## Zn2Ga10Sn (space group Fmmm)
DFT (r2SCAN) results
formation energy relative to the convex hull: 165 meV per atom
E<sub>coh</sub>: 2.50 eV per atom
density of states at the Fermi energy: 0.37 per eV per atom
band value of the electronic specific heat coefficient: 11.4 mJ/(mol K²)
theoretical density: 6.47 g/cm3
formation enthalpy with spin-orbit coupling: 0.166 eV per atom

## cubic LiCu<sub>2</sub>Si (space group Fm-3m)
DFT (r2SCAN) results
formation energy relative to the convex hull: 10 meV per atom
E<sub>coh</sub>: 3.72 eV per atom
density of states at the Fermi energy: 0.22 per eV per atom
band value of the electronic specific heat coefficient: 2.04 mJ/(mol K²)
theoretical density: 5.81 g/cm3

## trigonal ordered Zr<sub>0.5</sub>Ti<sub>0.5</sub>Cr<sub>2</sub> (space group P-3m1)
DFT (r2SCAN) results
formation energy relative to the convex hull: 153 meV per atom
E<sub>coh</sub>: 3.90 eV per atom
density of states at the Fermi energy: 0.63 per eV per atom
band value of the electronic specific heat coefficient: 4.44 mJ/(mol K²)
theoretical density: 6.65 g/cm3

## Sr2MgPd4Ga3 (space group P-4m2)
DFT (r2SCAN) results
formation energy relative to the convex hull: 14 meV per atom
E<sub>coh</sub>: 3.75 eV per atom
density of states at the Fermi energy: 0.49 per eV per atom
band value of the electronic specific heat coefficient: 11.5 mJ/(mol K²)
theoretical density: 6.81 g/cm3

## cubic V<sub>3</sub>PdN (space group Pm-3m)
DFT (r2SCAN) results
formation energy relative to the convex hull: 29 meV per atom
E<sub>coh</sub>: 5.31 eV per atom
density of states at the Fermi energy: 0.34 per eV per atom
band value of the electronic specific heat coefficient: 4.05 mJ/(mol K²)
theoretical density: 7.39 g/cm3

## triclinic Pu2NaF8 (space group P-1, no. 2)
r2SCAN+U results
formation energy relative to the convex hull: 15 meV per atom
density of states at the Fermi energy: 0.64 per eV per atom
band value of the electronic specific heat coefficient: 16.6 mJ/(mol K²)
theoretical density: 7.28 g/cm3
total DOS at the Fermi energy calculated with SOC: 0.66 per eV per atom

## orthorhombic Y<sub>4</sub>InGaO (space group Cmcm)
DFT (r2SCAN) results
formation energy relative to the convex hull: 77 meV per atom
E<sub>coh</sub>: 4.81 eV per atom
density of states at the Fermi energy: 0.18 per eV per atom
band value of the electronic specific heat coefficient: 3.01 mJ/(mol K²)
theoretical density: 5.44 g/cm3

## cubic Sr<sub>3</sub>Ru<sub>4</sub>Ga<sub>4</sub> (space group I-43m)
DFT (r2SCAN) results
formation energy relative to the convex hull: 6 meV per atom
E<sub>coh</sub>: 4.15 eV per atom
density of states at the Fermi energy: 0.30 per eV per atom
band value of the electronic specific heat coefficient: 7.9 mJ/(mol K²)
theoretical density: 6.69 g/cm3

## tetragonal Mg<sub>5</sub>RhPt<sub>4</sub> (space group P4/mmm)
DFT (r2SCAN) results
formation energy relative to the convex hull: 25 meV per atom
E<sub>coh</sub>: 4.49 eV per atom
density of states at the Fermi energy: 0.30 per eV per atom
band value of the electronic specific heat coefficient: 7.0 mJ/(mol K²)
theoretical density: 10.94 g/cm3
formation enthalpy with spin-orbit coupling: -0.786 eV per atom

## tetragonal SrFe<sub>2</sub>As<sub>2</sub> (space group I4/mmm)
DFT (r2SCAN) results
formation energy relative to the convex hull: 0.0 meV per atom
E<sub>coh</sub>: 4.02 eV per atom
density of states at the Fermi energy: 0.08 per eV per atom
band value of the electronic specific heat coefficient: 1.00 mJ/(mol K²)
theoretical density: 5.80 g/cm3
measured: Sommerfeld coefficient 6.5 mJ/(mol K²) (in the distorted spin-density-wave phase, at low temperatures, from the heat capacity, on a single crystal), density 6.098 g/cm³ (ThCr2Si2 type, single crystal, 250 K, single-crystal x-ray diffraction)

## rhombohedral V<sub>2</sub>RuN (space group R3m)
DFT (r2SCAN) results
formation energy relative to the convex hull: 58 meV per atom
E<sub>coh</sub>: 5.90 eV per atom
density of states at the Fermi energy: 0.52 per eV per atom
band value of the electronic specific heat coefficient: 4.84 mJ/(mol K²)
theoretical density: 8.11 g/cm3

## BaIr2GaGe (space group I4mm)
DFT (r2SCAN) results
formation energy relative to the convex hull: 25 meV per atom
E<sub>coh</sub>: 5.25 eV per atom
density of states at the Fermi energy: 0.35 per eV per atom
band value of the electronic specific heat coefficient: 4.10 mJ/(mol K²)
theoretical density: 10.59 g/cm3
formation enthalpy with spin-orbit coupling: -0.627 eV per atom

## monoclinic Ca<sub>2</sub>RhSn<sub>2</sub> (space group C2/m)
DFT (r2SCAN) results
formation energy relative to the convex hull: 11 meV per atom
E<sub>coh</sub>: 3.96 eV per atom
density of states at the Fermi energy: 0.59 per eV per atom
band value of the electronic specific heat coefficient: 6.95 mJ/(mol K²)
theoretical density: 5.48 g/cm3
formation enthalpy with spin-orbit coupling: -0.739 eV per atom

## orthorhombic Hf<sub>2</sub>Fe<sub>2</sub>Zn (space group Immm)
DFT (r2SCAN) results
formation energy relative to the convex hull: 184 meV per atom
E<sub>coh</sub>: 4.77 eV per atom
density of states at the Fermi energy: 0.80 per eV per atom
band value of the electronic specific heat coefficient: 9.45 mJ/(mol K²)
theoretical density: 11.08 g/cm3
formation enthalpy with spin-orbit coupling: -0.073 eV per atom

## tetragonal VCoGa<sub>5</sub> (space group P4/mmm)
DFT (r2SCAN) results
formation energy relative to the convex hull: 77 meV per atom
E<sub>coh</sub>: 3.54 eV per atom
density of states at the Fermi energy: 0.42 per eV per atom
band value of the electronic specific heat coefficient: 7.00 mJ/(mol K²)
theoretical density: 7.39 g/cm3

## tetragonal Sr<sub>2</sub>Pd<sub>3</sub>AuSi<sub>4</sub> (space group P-4m2)
DFT (r2SCAN) results
formation energy relative to the convex hull: 14 meV per atom
E<sub>coh</sub>: 4.50 eV per atom
density of states at the Fermi energy: 0.50 per eV per atom
band value of the electronic specific heat coefficient: 11.8 mJ/(mol K²)
theoretical density: 7.10 g/cm3
formation enthalpy with spin-orbit coupling: -0.706 eV per atom